Simulation summary

Rb3Ga(IO3)6 (P-1) was studied in r2SCAN, where its calculated lowest direct bandgap equals 3.49 eV and its calculated band gap with SOC equals 3.17 eV. Within HSE06, MgGa2GeP4 (I-4) is found to have a calculated lowest direct bandgap of 1.74 eV and a calculated band gap with SOC of 1.63 eV. HfMo2O8 (hafnium molybdate) (P-31c) was studied in HSE06, where its calculated lowest direct bandgap equals 4.75 eV, its calculated band gap with SOC equals 4.60 eV and its calculated smallest same-k valence-to-conduction gap with SOC equals 4.68 eV. Na2Ge3P3 (C2/m) was studied in HSE06, where its calculated lowest direct bandgap equals 2.06 eV and its calculated band gap with SOC equals 1.73 eV. Within HSE06, Ba2ErBiO6 (C2/m) (remark: 4f levels left out) is found to have a calculated lowest direct bandgap of 3.69 eV, a calculated band gap with SOC of 3.68 eV and a calculated smallest same-k valence-to-conduction gap with SOC of 3.71 eV. luzonite-type In0.75Ga0.25As (P-43m) was studied in HSE06, where its calculated lowest direct bandgap equals 0.50 eV and its calculated band gap with SOC equals 0.38 eV. Experimentally, In0.75Ga0.25As (alloy, F-43m) has a band gap of 0.57 eV (12 K, band-to-band photoluminescence peak). Experimentally, In0.75Ga0.25As (alloy, F-43m) has a band gap of 0.57 eV (13 K, photoluminescence). BaAgSbSe3 (C2/c) was studied in HSE06, where its calculated lowest direct bandgap equals 1.76 eV, its calculated band gap with SOC equals 1.72 eV and its calculated smallest same-k valence-to-conduction gap with SOC equals 1.74 eV. Within HSE06, AlBr3·6H2O (R-3c) is found to have a calculated lowest direct bandgap of 5.55 eV and a calculated band gap with SOC of 5.51 eV. Mg3Al2Se6 (R3) was studied in HSE06, where its calculated lowest direct bandgap equals 3.19 eV and its calculated band gap with SOC equals 3.13 eV. β-lead monoxide was studied in HSE06, where its calculated lowest direct bandgap equals 3.44 eV and its calculated band gap with SOC equals 2.94 eV. Measurements on PbO (Pbcm) find a band gap of 2.7 eV (β-PbO massicot, orthorhombic). Measurements on PbO (P4/nmm) find a smallest direct gap of 2.84 eV (300 K, optical absorption). Within HSE06, Tl2ReBr4Cl2 (C2/m) is found to have a calculated lowest direct bandgap of 2.72 eV. Within HSE06, MoF4 (molybdenum tetrafluoride) (Fmmm) is found to have a calculated lowest direct bandgap of 2.18 eV.